Computed values

Formula; Space group; Case; Theory; Remark; Theoretical band-gap energy [eV]; measured
CaY2ZrO6; R3; +6.75% shear strain between [0001] and [11-20]; SCAN+rVV10; -; 5.08; -
Sr2YAgS4; P2/m; -; DFT-HSE06; -; 1.89; -
K3ScF6; I4/m; -; DFT-HSE06; -; 8.54; -
scheelite-type CaZnF4; -; -; DFT-HSE06; -; 7.84; -
Mn3Ir; Pm-3m; -; rMS-RPBEl; -; 0.00; Mn3Ir (L12 (AuCu3 type), Pm-3m): band gap 0 eV (metallic, no gap)
Au3Ag; Pmm2; -; DFT (LDA); -; 0.00; -
Al4NP2As; Pm; on the lattice of Ga4NP2As; r2SCAN+rVV10; -; 0.21; -
CsK4CuO2S; P4/mmm; on the lattice of RbK4CuO2S; MS-B86bl; -; 1.73; -
WAg2Ni2; C2/m; -2% biaxial strain in the (001) plane; DFT-PBEsol; -; 0.00; -
CaAg2; Cmcm; -; DFT-r2SCAN; -; 0.00; -
chalcopyrite silver indium sulfide; -; -; DFT-PBEsol; -; 0.25; band gap 1.9 eV (chalcopyrite, direct, at unspecified low temperature, electroreflectance)
Cu2NiSn3S8; R-3m; -; DFT-HSE06; -; 1.34; -
In2AlGaB2N6; P1; at 4.5 GPa; HISS+SOC; -; 3.67; -
gamma-brass Au5Zn8; -; -; DFT-r2SCAN; -; 0.00; -
Na2Mn2(C2O4)3·2H2O; P21/c; -; DFT-HSE06; -; 4.06; -
Tb2Hf2O7; Ama2; -; DFT-HSE06; 4f levels left out; 5.54; -
MgSnPBi; I212121; -; r2SCANh; -; 0.67; -
La3WO6Cl3; P63/m; -; DFT-HSE06; -; 4.56; optical gap 3.84 eV (powder, diffuse reflectance)
CsAgPdO2; C2/m; -; mBEEF; -; 0.31; -
BeMg3TeS3; Amm2; -; PBEsol0; -; 3.60; -
HfNb2MoC4; C2/m; -0.75% uniaxial strain along [001]; DFT-HSE06; -; 0.00; -
Zr5Ru4In; P4/mmm; +2.4% uniaxial strain along [100]; mBEEF; -; 0.00; -
SrTi(PO4)2; C2/m; -; DFT-HSE06; -; 4.35; SrTi(PO4)2 (phase not stated): optical gap 3.6 eV (UV absorption edge, UV-Vis absorption)
CsRbAu2SSe; Pm; -; r2SCAN0; -; 3.15; -